Simulation summary

Compound  Space group  Case  expt.  Theory  Remark  Result
tetragonal AlB2N2P  I-4m2  -  -  rev-vdW-DF2  -  hole mass (harmonic mean over directions) 0.410 m_e
ScAl2Te4  R-3m  -  -  PBEsol  -  theoretical band gap 0.00 eV
rhombohedral F6MoW  R-3  -  -  r2SCAN+U  -  density 5.75 g/cm³
monoclinic As4S3Se3  Cm  -  -  MACE-MPA-0+D3(BJ) (machine-learned potential)  -  volume 23.2 Å³/atom
C4Cl4  P-1  -  C6Cl6 (P21/c): formation enthalpy -127.6 kJ/mol (298 K, quoted from CRC Handbook)  r2SCAN+rVV10  -  formation energy 0.22 eV/atom
hexagonal InMgY  P-62m  -  -  r2SCAN  -  resistivity at 300 K 35.6 μΩ cm
cubic Cu2GaTi  Fm-3m  -  -  r2SCAN+rVV10  -  magnetic moment 0.00 μB/atom
NiCr(CN2)2  Pnnm  -  -  r2SCAN+rVV10  -  spin polarisation of a current along its best direction 0.0 %; largest altermagnetic splitting 0.00 eV; mean altermagnetic splitting 0.000 eV; lead of the best altermagnetic order over the best other -39.6 meV per magnetic atom
monoclinic BiBr6CsPb  P21  -  -  r2SCAN+rVV10  -  density 5.35 g/cm³; energy above competing phases 17 meV/atom; cohesive energy 2.90 eV/atom
UZrN2  I41/amd  -  -  r2SCAN  -  density 11.08 g/cm³; energy above competing phases 69 meV/atom; cohesive energy 6.90 eV/atom; states at Fermi level 0.44 per eV per atom
fluorite-type Br2Sr  -  -  -  SCAN  -  theoretical band gap 4.91 eV
rhombohedral AgC4CaNa  R3m  -  -  PBEsol, harmonic  -  lowest optical phonon at Γ (negative if imaginary) by PBEsol 58 cm⁻¹; highest phonon at Γ without the LO shift by PBEsol 1943 cm⁻¹; lowest phonon among the waves that double the cell (negative if imaginary) by PBEsol 8 cm⁻¹; most imaginary phonon (negative, or 0 if there is none) by PBEsol 0 cm⁻¹; top of the phonon spectrum by PBEsol 1945 cm⁻¹; mean phonon frequency by PBEsol 389 cm⁻¹
monoclinic Cl6InTl  C2  (001) facet  -  HSE06, with the vacuum from r2SCAN+rVV10  -  surface ionisation energy by HSE06 8.91 eV; surface electron affinity by HSE06 5.30 eV
rhombohedral Au3BiBr6  R-3  -  -  r2SCAN+D4  -  formation energy -0.38 eV/atom
tetragonal AgIr2Ti  P4/mmm  -  -  PBEsol  -  lowest optical phonon at the zone centre (negative if imaginary) 101.3 cm⁻¹; resistivity from phonons at 300 K (in the basal plane) 24.94 μΩ cm; resistivity from phonons at 300 K (along c) 35.06 μΩ cm; electron-phonon coupling constant λ 0.392; electrons' mean free path at 300 K 4.623 nm
tetragonal Cs4PdSn4  P42/nmc  -  -  PBE  -  density 4.53 g/cm³; energy above competing phases 23 meV/atom; cohesive energy 2.46 eV/atom
cubic Al2OsRu  Fm-3m  -  -  r2SCAN  -  least plasma energy over polarisations 8.28 eV; share of sunlight that a flat surface absorbs 27 %; plasmonic quality −ε1/ε2 at 633 nm 3.57; reflectance at 633 nm 84 %; transmittance of daylight through a film 10 nm thick 73 %; contrast of the reflectance between polarisations at 633 nm 0 points
monoclinic B12Be2Mg5  P2/m  -  -  PBE  -  magnetic moment 0.00 μB/atom
D022 Al3Ti  -  -  Al3Ti (I4/mmm): resistivity 20 μΩ cm (film, approximate value)  PBEsol  -  resistivity at 300 K 9.9 μΩ cm
B2 MoW  Pm-3m  -  -  PBEsol  -  volume 15.5 Å³/atom
rhombohedral O9Po3W  R-3  -  -  r2SCAN  -  density 8.71 g/cm³; energy above competing phases 45 meV/atom; cohesive energy 4.50 eV/atom
cubic C4HfTa3  Pm-3m  -  -  PET-MAD-S 1.6 (machine-learned potential)  -  lowest optical phonon at the zone centre (negative if imaginary) 90.57 cm⁻¹
rhombohedral CsTe2Y  R-3m  -  -  PBEsol  -  formation energy -1.40 eV/atom
spinel CdGa2O4  Fd-3m  -  -  r2SCAN  -  electronic permittivity by r2SCAN 4.11
double perovskite Ba2LuNbO6  -  -  -  r2SCAN  -  theoretical least direct gap 3.47 eV
V6SeS11  Pm  -  -  r2SCAN+rVV10  -  bulk modulus 42 GPa
cubic perovskite CsCdBr3  Pm-3m  -  -  PBE+D3  doubtful  hole mass (harmonic mean over directions) 1.167 m_e
rhombohedral Cd2Hg3S3Se2  R3m  -  -  MACE-MPA-0 (machine-learned potential)  -  elastic constant C44 11.69 GPa
cubic Ag2O  Pn-3m  at 6 gigapascals  -  PBEsol  -  elastic constant C11 114.8 GPa; elastic constant C12 119.7 GPa; elastic constant C44 -9.19 GPa
tetragonal BCaCo  P4/nmm  -  -  r2SCAN+rVV10  -  density 3.59 g/cm³; cohesive energy 4.80 eV/atom; states at Fermi level 0.176 per eV per atom
TlI  Cmcm  sheet, 3 layers  -  rev-vdW-DF2  -  cleavage energy 0.33 J/m2
cubic Cl3CsSr  -  -  -  r2SCAN  -  formation energy -2.60 eV/atom